First-principles data

CoPt2Se6 (cobalt platinum selenide) in C2/m by r²SCAN+rVV10 → ⟨ε_2^inter⟩ (800–2500 nm) 13
Tl2Pb2S3 (thallium lead sulfide) in C2/m by rVV10 → minimum optical phonon frequency ω_min at the Γ point (imaginary modes negative) 35.87 cm^-1
NdMg2 (111) [Fd-3m] on CaCN2 (11-20) [R-3m] by r²SCAN+rVV10 (remark: this method failed a lab check: work of separation) → work per unit area to separate the interface into two free surfaces 0.858 J/m2
InGaAs2 (001) with a ZrNi overlayer by DFT-r2SCAN → interface energy per unit area -0.59 J/m2
cobalt distannide in I4/mcm by DFT-r2SCAN → volume per atom 18 A^3/atom; vs lab value: volume = 18.42 Å³/atom (diffraction)
NaGaAs (sodium gallium arsenide) in C2/m by DFT-HSE06 → calculated VBM–CBM gap 0.7 eV
LiNbO3-type magnesium metastannate by DFT-r2SCAN → frequency of the most intense Raman mode 459 cm^-1, percentage share of the strongest Raman line in the spectrum's area 27, scattering efficiency per unit path length and solid angle of the strongest Raman peak 44 ×10⁻⁹ per cm per sr, Raman efficiency (total) 160 ×10⁻⁹ per cm per sr, average electronic permittivity ε_el 3.74
BaV2O6·H2O in P212121, on the r2SCAN structure by B3LYP (remark: it relaxed far from the starting structure) → calculated minimum direct band gap 5.05 eV